PBEsol run on V2TaNbO8 [Pmm2] finished: density = 3.944 g/cm³, mean distance to the nearest neighbour = 1.859 Å, lattice constant a = 3.889 Å, lattice constant b = 6.138 Å, lattice constant c = 8.885 Å, mean distance from Nb to its 5 nearest neighbours = 1.965 Å
PBEsol run on calcium carbodiimide [R-3m], +1.5% uniaxial strain along [0001] finished: lattice constant a = 3.632 Å, lattice constant c = 15.00 Å, density = 2.329 g/cm³, mean distance to the nearest neighbour = 1.539 Å, shortest distance from Ca to its first shell of neighbours = 2.449 Å, longest distance from Ca to its first shell of neighbours = 2.449 Å [observed: unstrained CaCN2 (R-3m): a = 3.701, c = 14.714 Å (diffraction); unstrained CaCN2 (hexagonal, R-3m): density 2.29 g/cm³ (298 K)]
r2SCAN+rVV10 run on PdPb [P63/mmc] finished: net magnetic moment = 0.00 μB per atom
r2SCAN run on LaZnSbO [P4/nmm] finished: density = 6.62 g/cm³, energy above competing phases = -70 meV/atom, cohesive energy = 4.64 eV/atom
PBE run on Cs4PdPtC4 [P-3m1], Ag replacing Pd (Ag_Pd), 1 in 4 finished: lattice constant a = 5.776 Å, lattice constant c = 10.56 Å, mean distance from the doped site to its 2 nearest neighbours = 2.029 Å, change in volume per atom = 0.909 %
r2SCAN run on YbAgAs [P-62m] finished: formation energy = -0.91 eV per atom
GW (G0W0@PBE) run on Sc2AlN3 [P-3m1] finished: calculated band gap = 1.34 eV
HSE06 defect energies with mass action run on WSe2, doped with 10^19.83 cm⁻³ Nb, grown at 900 °C with anion share 0.3 and 10^−3.5 bar of hydrogen, annealed at 425 °C (remark: in holes, at the solubility limit) finished: log10 of the doping limit per cm³ = 20.89
r2SCAN run on Ac2AgIn [Fm-3m] finished: volume = 33.2 Å³ per atom
r2SCAN run on YbPtSi [Pnma] finished: volume = 18.2 Å³ per atom
r2SCAN run on NbW2 [I4/mmm] finished: resistivity times mean free path, ρλ (in the basal plane) = 9.131 10⁻¹⁶ Ω m², resistivity times mean free path, ρλ (along c) = 11.20 10⁻¹⁶ Ω m²
PBE run on ilmenite-type lithium metatantalate finished: calculated smallest direct gap = 4.440 eV [observed: LiTaO3 (R3c): smallest direct gap 4.9 eV (298 K)]
r2SCAN, of the electrons alone, at long wavelengths run on Na2Sr(CO3)2 [R3] finished: refractive index = 1.552, birefringence = 0.163
HSE06 run on pyrophanite (manganese metatitanate) [R-3], -3% biaxial strain in the (0001) plane finished: net magnetic moment = 0.00 μB per atom
r2SCAN run on Cs2CaF4 [I4/mmm] finished: density = 4.23 g/cm³, energy above competing phases = -2 meV/atom, cohesive energy = 4.49 eV/atom
PBEsol run on GeSiC [Imm2], -1% biaxial strain in the (001) plane finished: density of states within about 0.2 eV of the Fermi level = 0.145 states/eV per atom, energy relative to the unstrained cell = 1.596 meV/atom, mean in-plane stress, positive in tension = -1.745 GPa